DFT results

ScZrP2 (space group R-3m); DFT-PBEsol; resistivity ρ at 300 K 18.1 μΩ·cm
Pd2AuInSn (space group P3m1); DFT-PBEsol; resistivity ρ at 300 K 17.0 μΩ·cm
MoVC2 (space group P-3m1); DFT-PBEsol; resistivity ρ at 300 K 34.0 μΩ·cm
δ′-NbN (space group P6_3/mmc, no. 194), (0001)-plane biaxial strain: +2%, cell clamped out of plane; DFT-PBEsol; resistivity ρ at 300 K 16.8 μΩ·cm; vs measured: unstrained NbN (fcc, Fm-3m): resistivity 78 μΩ cm
bcc Ta; DFT-r2SCAN; resistivity ρ at 300 K 14.3 μΩ·cm; vs measured: resistivity 13.1 μΩ cm (293 K)
AlB2-type MgB2 (space group P6/mmm), -0.8% uniaxial strain along [0001]; DFT-PBEsol; resistivity ρ at 300 K 5.6 μΩ·cm; vs measured: unstrained MgB2 (P6/mmm): resistivity 9.6 μΩ cm (polycrystal, 300 K)
YbAl3 (space group Pm-3m); DFT-r2SCAN; resistivity ρ at 300 K 9.8 μΩ·cm
FeB-type ZrGe; DFT-PBEsol; resistivity ρ at 300 K 24.0 μΩ·cm; vs measured: resistivity 61.8 μΩ cm (298 K)